r2SCAN+rVV10 run on Pm-3n Cr3Si(100) on P4/nmm BiOI(001) finished: shortest interfacial contact distance = 2.76 angstrom
r2SCAN+rVV10 run on C11H16BrN [No. 4] finished: average QTAIM atomic volume of C = 10.2 Å³, average QTAIM atomic volume of H = 6.4 Å³, average QTAIM atomic volume of N = 9.0 Å³, average QTAIM atomic volume of Br = 42.8 Å³
r2SCAN run on MoO6Te [No. 148] finished: bulk modulus −V(∂P/∂V) = 68.4 GPa
r2SCAN run on V2NbCo3 [P4/mmm] (remark: doubtful: it relaxed to a cell whose proportions differ from the given one's by over 8%) finished: bulk modulus B = 202 GPa
r2SCAN+rVV10 run on calcium hydride iodide (CaHI) [No. 129] finished: volume per atom = 23.4 Å3/atom; vs experiment: volume 24.70 Å³/atom (diffraction)
r2SCAN with HSE06 band edges run on CuNaS3Ti [No. 62], copper antisite on the titanium site, growth conditions giving the lowest defect formation energy finished: defect formation energy ΔHD,q (q = -2, EF = EV) = 2.15 eV
r2SCAN run on PbYb [No. 123] finished: enthalpy of formation = -0.64 eV atom⁻¹; vs experiment: formation enthalpy -130 kJ/mol (300 K, direct synthesis calorimetry)
r2SCAN run on La2Sc3Si4 [No. 62] finished: volume per atom = 22.2 Å3/atom
HSE06 run on FeP2PtSr [No. 119] finished: lowest zone-center optical phonon frequency (negative if imaginary) = 92.77 1/cm
r2SCAN+rVV10 run on BeBr4GaK [No. 11] finished: magnitude of the Be quadrupole coupling constant = 0.093 MHz, maximum beryllium nuclear quadrupole resonance (NQR) frequency = 0.053 MHz, Ga-site Vzz = -0.94 ×10²¹ V/m², EFG asymmetry parameter η at the Ga site = 0.83, magnitude of the Ga quadrupole coupling constant = 3.87 MHz, maximum gallium nuclear quadrupole resonance (NQR) frequency = 2.14 MHz
PBEsol run on Nb14S5 [No. 62] finished: bulk modulus B = 205 GPa
r2SCAN run on Cu2O5S2Sc2Sr3 [No. 139] finished: Cu 3d PDOS per atom integrated over occupied states = 9.8, Cu 3d-band center vs. VBM (occupied states) = -1.88 eV, Sc 3d PDOS per atom integrated over occupied states = 1.3, Sc 3d-band center vs. VBM (occupied states) = -3.91 eV, O 2p PDOS per atom integrated over occupied states = 5.1, O 2p-band center vs. VBM (occupied states) = -3.34 eV
r2SCAN run on Si(001)–Pt interface finished: γ_int = -4.23 J m⁻²
HSE06 run on F6PdZn [No. 148], zinc vacancy (remark: further charges may be stable) finished: charge-state transition level (0/−) referenced to the VBM = 0.91 eV, charge-state transition level (0/−) under the CBM = 2.96 eV, charge-state transition level (−/2−) referenced to the VBM = 1.39 eV, charge-state transition level (−/2−) under the CBM = 2.47 eV
r2SCAN run on Na4Sc3Se8V [No. 166] finished: formation energy relative to the convex hull = 11 meV per atom, cohesion energy = 4.24 eV atom⁻¹, D_calc = 4.20 g/cm3
r2SCAN run on Mg4Ag2In5 [P2/m] finished: unscreened free-carrier plasma energy ħω_p = 6.39 eV, minimum unscreened plasma energy over polarizations = 5.65 eV, position of the lowest plasmon resonance = 10.75 eV, −ε1/ε2 at 633 nm = 1.8, solar absorptivity of the opaque material = 15 %, visible transmittance T_vis at a film thickness of 10 nm = 18 %
r2SCAN+U run on MgV3O(PO4)3 [P21] finished: magnetic moment = 0.30 μ_B/atom
r2SCAN + SOC run on zinc blende Ge0.5Si0.5, mobile holes (h⁺) (remark: The undoped crystal's own electrons and holes change the coefficient by 10 μV/K or more up to 10¹⁹ per cm³ at 900 K, and the second set's often at heavier doping and lower temperature too. Those values hang on the gap, and on giving electrons and holes the same relaxation time. r2SCAN usually makes a gap too narrow. HSE06 gives these bands a gap of 1.04 eV) finished: peak τ-scaled power factor σS²/τ at 300 K under the constraint abs(S) ≥ 100 μV K⁻¹ = 9.4 ×10¹⁰ W/(m K² s)
r2SCAN+rVV10 shifted to the HSE06 gap run on Ag2Ba2CaS4 [No. 12] finished: computed absorption edge offset above Eg = 0.24 eV, photon energy hν at the 10 per micron onset of direct absorption = 3.72 eV, linear absorption coefficient (direct transitions, 589 nm) = 0.00 per μm, photovoltaic efficiency limit of a 0.5 μm film from direct optical transitions = 9.9 %
HSE06 run on Co2MgNiO6 [No. 2] finished: size of the largest magnetic moment inside any nickel atomic sphere = 1.68 μ_B, size of the largest magnetic moment inside any cobalt atomic sphere = 0.92 μ_B
r2SCAN run on Zr3NbC4 [Cmmm], neutral C vacancy (next to 1 Nb and 5 Zr), 32-atom cell finished: average outward displacement of the defect's nearest neighbors = 0.091 angstrom, largest atomic shift in the host crystal = 0.157 angstrom
r2SCAN run on Cu2HfS4Zn [No. 121] finished: vibrational contribution to the free energy at 50 K = 36 meV per atom, vibrational contribution to the free energy at 100 K = 31 meV per atom, vibrational contribution to the free energy at 200 K = 12 meV per atom, vibrational contribution to the free energy at 298 K = -18 meV per atom, vibrational contribution to the free energy at 600 K = -150 meV per atom, vibrational contribution to the free energy at 1000 K = -384 meV per atom
r2SCAN run on As3Ga5InP3 [No. 156], erbium atom occupying an indium lattice site, 1 in every 4 substituted finished: total spin magnetic moment of the cell = 3 μ_B, highest spin magnetic moment among all atomic sites = 2.938 μ_B
HSE06 run on BiGe2SbSe5 [No. 8], uniaxial [100] strain of -1% finished: computed electronic band gap = 0.31 eV